With DFT-r2SCAN, we obtain for CuNiSe₂ (space group No. 2) an elastic stiffness C24 of 10.0 GPa, an elastic stiffness C25 of -3.7 GPa, an elastic stiffness C26 of 4.6 GPa, an elastic stiffness C34 of 4.7 GPa, an elastic stiffness C35 of 6.7 GPa and an elastic stiffness C36 of -2.3 GPa.

Calculations on CaMg₂Bi₂ (0001) covered by Au (110) with r²SCAN+rVV10 (remark: this method failed a lab check: work of separation) yield an interfacial work of separation of 1.99 J/m².

Calculations on Hf3TiO8 (space group P-1) with DFT-r2SCAN yield an enthalpy of formation of -3.7 eV per atom.

With r²SCAN+rVV10, we obtain for LaFeO₃ (100) covered by Al (110) a shortest interatomic distance across the interface of 1.74 Å and an interface dipole potential of -0.0186 eV.

With DFT-r2SCAN, we obtain for Ag₆Al₂Zn (space group No. 15) a mean Bader effective charge Q_B of Ag of -0.44 e, a mean Bader effective charge Q_B of Zn of 0.33 e and a mean Bader effective charge Q_B of Al of 1.17 e.

With PET-OMat-S (machine-learned potential), we obtain for Ca₆In₃NiPd₂ (space group No. 65) (remark: doubtful: it relaxed to a cell whose proportions differ from the given one's by over 8%) a G_VRH of 18.39 GPa, a Young's modulus (Voigt–Reuss–Hill average) of 47.98 GPa, a highest Γ-point phonon frequency of the simulation cell of 211.1 cm^-1, an energy relative to the composition-weighted average of Ca₂PdIn and Ca₂NiIn in their P4/mmm forms of 5.023 meV atom⁻¹, an isotropic Poisson ratio (VRH) of 0.305 and a polycrystalline longitudinal elastic wave velocity v_l of 3.717 km s⁻¹.

With DFT-PBEsol, we obtain for the (110) surface of Nb5Mo4Co (space group P4/mmm) (9.0 Å film) a net magnetization of 0.0 μ_B/atom.

Calculations on vacancy-ordered double perovskite rubidium hexachlorotitanate (space group No. 225) with r²SCAN+rVV10 yield a mean Bader effective charge Q_B of Rb of 0.88 e, a mean Bader effective charge Q_B of Ti of 2.12 e and a mean Bader effective charge Q_B of Cl of -0.65 e.

With DFT-HSE06, we obtain for C₆H₆IN (space group No. 145) a theoretical band-gap energy of 4.0 eV.

With r²SCAN+rVV10 shifted to the HSE06 gap, we obtain for rubidium tetrachlorocuprate (space group No. 123) a long-wavelength index of refraction of 1.63, an electronic dielectric constant of 2.66, an index of refraction at 589 nm of 1.68, a long-wavelength birefringence of 0.146, a Δn(589 nm) of 0.194 and a ν_d of 12.

Calculations on Ca₅Mg₆Sc (space group No. 71) with DFT-r2SCAN yield an elastic stiffness C44 of 31.2 GPa, an elastic stiffness C55 of 6.3 GPa and an elastic stiffness C66 of 30.4 GPa.

Calculations on CaF₆InMn (space group No. 149) with DFT-PBEsol yield a lowest ω_opt(Γ) (< 0 if imaginary) of -260.8 cm^-1.

With DFT-HSE06, we obtain for N on Ga's site in GaAl7N8 (space group Cm) a zero-phonon line for hole capture in charge state -1 of 2.92 eV, a Franck–Condon relaxation energy on hole trapping by the -1 charge state of 1.41 eV, a mean energy of the phonons coupled to hole capture by a centre of charge -1 of 62 meV, a lower-bound Huang-Rhys factor for capture of a hole by the defect with charge -1 of 22.8, a classical activation energy for non-radiative capture of a hole by the defect with charge -1 of 0.40 eV and an E_em (radiative h⁺ capture, initial charge -1) of 1.51 eV.

Calculations on vacancy-ordered double perovskite cesium tellurium bromide (space group No. 225) (+0.75% [001] uniaxial strain) with DFT-HSE06 yield a theoretical band-gap energy of 2.8 eV. In the lab, unstrained Cs2TeBr6 (Fm-3m) shows an optical gap of 1.9 eV (powder, absorption edge).

Calculations on ScHfSnC (space group P-3m1) with DFT-r2SCAN yield a theoretical E_gap with SO coupling of 0.00 eV.

Calculations on MgCd2Zn2O5 (space group R3m) (+2% biaxial strain in the (10-10) plane) with DFT-PBEsol yield a lowest ω_opt(Γ) (< 0 if imaginary) of 34.21 cm^-1.